DFT results

crystal	symmetry	system	theory	remark	result	expt.
K3Zn2F9	P-3m1	-	r2SCAN meta-GGA	-	resistivity–mean free path product along the worst axis 320 ×10⁻¹⁶ Ω m²; degree of spin polarization of the current -100 %	-
SrLa$_2$O$_4$ (strontium lanthanum oxide)	Fd$\bar{3}$m	-	HSE06 hybrid DFT	-	calculated minimum direct energy gap 5.16 eV; calculated E$_g$^SOC 5.13 eV; crystallographic density D$_x$ 5.23 g/cm^3; ΔE vs. competing phases 61 meV per atom	-
La3Co2	R-3c	-	r2SCAN meta-GGA	-	La-5d N(E$_F$) per eV per La atom 0.51; La-4f N(E$_F$) per eV per La atom 0.057; Co-3d N(E$_F$) per eV per Co atom 0.34	-
La$_2$Ru$_2$Al$_2$C (lanthanum ruthenium aluminum carbide)	C2/m	-	r2SCAN meta-GGA	-	bulk elastic modulus 77 GPa	-
RuNiAl2	P4/mmm	-	PET-OMat-S (machine-learned potential)	-	bulk elastic modulus 180 GPa	-
YNiGe$_2$ (yttrium nickel germanide)	Cmcm	-	r2SCAN meta-GGA	-	minimum nickel–germanium bond distance d$_{min}$ 2.28 angstrom; minimum yttrium–germanium bond distance d$_{min}$ 3.11 angstrom	-
delta′-SrSiO$_3$	-	substitutional Li impurity at the Sr site (Li$_{Sr}$), 4e (0.22, 0.1, 0.13), under optimal growth conditions for forming this defect	r2SCAN with HSE06 band edges	further charges may be stable	E$_{form}$ at the VBM (q = +1) 2.36 eV; E$_{form}$ at the VBM (q = 0) 1.93 eV; E$_{form}$ at the VBM (q = -1) 3.52 eV	-
Ca$_2$Sn$_2$Bi$_3$ intermetallic	C2/m	-	r2SCAN+rVV10	-	Sn 5s electron count per atom (filled states) 1.6; occupied Sn 5s band center relative to the Fermi level -7.05 eV; Sn 5p electron count per atom (filled states) 2.7; occupied Sn 5p band center relative to the Fermi level -2.62 eV; Bi 6s electron count per atom (filled states) 1.8; occupied Bi 6s band center relative to the Fermi level -10.83 eV	-
SrCa$_2$YAu$_4$ intermetallic	R$\bar{3}$m	-	r2SCAN meta-GGA	-	minimum yttrium–gold bond distance d$_{min}$ 2.99 angstrom; minimum calcium–gold bond distance d$_{min}$ 3.02 angstrom; minimum strontium–gold bond distance d$_{min}$ 3.22 angstrom	-
ZrTa$_2$Al$_4$ intermetallic	I4/mmm	-	PBEsol + SOC	-	TCR at 300 K 0.37 % per K; specific electrical resistance at 77 K 7.2 uOhm cm; current-weighted electron mean free path at 300 K 15 nm; Drude scattering time τ at 300 K 33 fs; Wiedemann–Franz estimate of κ$_e$ at T = 300 K 15 W m-1 K-1; Drude plasma frequency 1.8 eV	-
AlSi$_4$As	P3m1	-	HSE06 hybrid DFT	-	calculated band gap E$_g$ 1.29 eV	-
In$_2$Ba$_3$As$_3$P	C2	-	PET-OMat-S (machine-learned potential)	-	lowest Γ-point phonon frequency excluding acoustic modes (imaginary reported as negative) 38.23 cm^-1	-
TaBa$_3$N$_3$Cl$_2$	P6$_3$cm	-	r2SCAN meta-GGA	-	modulus of elasticity in shear 29.7 GPa; Young's modulus 76.2 GPa; Poisson's ratio ν 0.28; crystallographic density D$_x$ 5.57 g/cm^3; K 58.2 GPa; Ranganathan–Ostoja-Starzewski anisotropy index 0.10	-
C$_8$H$_{14}$O$_4$	P1	(010)-plane biaxial strain: +0.5%	rVV10	-	lattice constant a 5.613 angstrom; cell parameter along the b axis 6.126 angstrom; unit-cell edge length c 6.536 angstrom; crystallographic density D$_x$ 1.371 g/cm^3; mean nearest-neighbor separation 1.104 angstrom; shortest C–neighbor distance in the first coordination shell 1.098 angstrom	-
Sc$_3$SbTe$_2$	Immm	-	r2SCAN meta-GGA	-	lattice constant a 4.165 angstrom; cell parameter along the b axis 5.874 angstrom; unit-cell edge length c 12.52 angstrom; crystallographic density D$_x$ 5.548 g/cm^3; mean nearest-neighbor separation 2.904 angstrom	-
CuZn2MnS4	I-42m	-	r2SCAN meta-GGA	-	elastic tensor component C$_{11}$ 89.5 GPa; elastic tensor component C$_{12}$ 67.2 GPa; elastic tensor component C$_{13}$ 64.5 GPa; elastic tensor component C$_{33}$ 102 GPa; elastic tensor component C$_{44}$ 36.6 GPa; elastic tensor component C$_{66}$ 31.1 GPa	-
Hf$_3$V$_3$Ag$_4$ intermetallic	Amm2	-	GGA-PBEsol	-	heat of formation 0.03 eV per atom	-
Ba$_3$P$_2$S$_8$	P$\bar{3}$m1	-	r2SCAN and r2SCAN+rVV10	has imaginary modes	ion-clamped dielectric constant 4.83; index of refraction 2.20; birefringence Δn 0.023; sub-gap reflectivity R 0.140; electronic polarizability 44.1 Å³ per formula unit; highest longitudinal-optic (LO) polar mode frequency 634 cm^-1	-
BaSrZnTe$_3$ (barium strontium zinc telluride)	Pnma	-	r2SCAN+rVV10	-	energy offset between the first and second valence bands 0.00 eV	-
full-Heusler Co$_2$FeGa(110)/ilmenite-type CaSnO$_3$(10$\bar{1}$4) Schottky contact	-	-	r2SCAN+rVV10 with HSE06 band edges	this method failed a lab check: a barrier's change between two metals on one substrate	E$_c$ − E$_F$ at the interface 1.14 eV; E$_F$ − E$_v$ at the interface 3.66 eV	-
FeAsS	P2$_1$/c	-	r2SCAN meta-GGA	-	heat of formation -0.36 eV per atom	-
orthorhombic YLaO$_3$	Pnma	-	r2SCANh, of the electrons alone, at long wavelengths	-	birefringence Δn 0.059; index of refraction 2.015	-
cubic YSe(100)/tetragonal LaOBr(001)	-	-	r2SCAN+rVV10	-	shortest interatomic distance across the interface 2.99 angstrom; potential step due to the interface dipole -0.44 eV	-
K$_2$TeO$_3$	P$\bar{3}$	-	G0W0 from r2SCAN	-	calculated smallest vertical QP gap minus fundamental QP gap (G₀W₀ without e–h interaction) 0.23 eV	-
Co2CuCaF8	Cmmm, no. 65	-	HSE06 hybrid DFT	-	largest magnitude of the magnetisation integrated over one Co-centred atomic sphere 2.65 μB; largest magnitude of the magnetisation integrated over one Cu-centred atomic sphere 0.84 μB	-
CsPbI$_3$ (cesium lead iodide)	Cmcm	-	GGA-PBEsol	-	V/N 44.3 Å3/atom	CsPbI3 (Pnma): volume 44.51 Å³/atom (295 K, diffraction)
ZnAl$_2$SnO$_6$ (zinc aluminum tin oxide)	P$\bar{3}$m1	(0001)-plane biaxial strain: +0.8%	HSE06+D3(BJ)	-	calculated band gap E$_g$ 0.47 eV	-
MgSrAsF	P4/nmm	-	r2SCAN meta-GGA	without LO-TO splitting	ω$_{max}$(Γ) 338 cm^-1	-
Eu$_3$Rh$_2$H$_{12}$ (europium rhodium hydride)	P$\bar{3}$m1	-	r2SCAN meta-GGA	-	V/N 11.0 Å3/atom	-
Pd$_3$Pt intermetallic	I4/mmm	-	r2SCAN meta-GGA	-	ω$_p$ 6.27 eV; v$_F$,rms 4.42 ×10⁵ m/s; ρ$_0$ × λ 6.85 ×10⁻¹⁶ Ω m²; minimum plasma energy ħω_p 5.83 eV; maximum Drude plasma frequency 6.49 eV; ρ × λ (best axis) 6.40 ×10⁻¹⁶ Ω m²	-
Cs2Mg3NpF12	R-3m	-	r2SCAN shifted to the HSE06 gap	-	n$_o$(589 nm) 1.46; refractive index n$_c$ at 589 nm 1.45	-
monoclinic HfZrO$_4$(001) [ferroelectric hafnia (100)]/rhombohedral CdCN$_2$(01$\bar{1}$2)	-	-	r2SCAN+rVV10	-	separation work 1.00 J m⁻²; shortest interatomic distance across the interface 2.16 angstrom; potential step due to the interface dipole 0.92 eV	-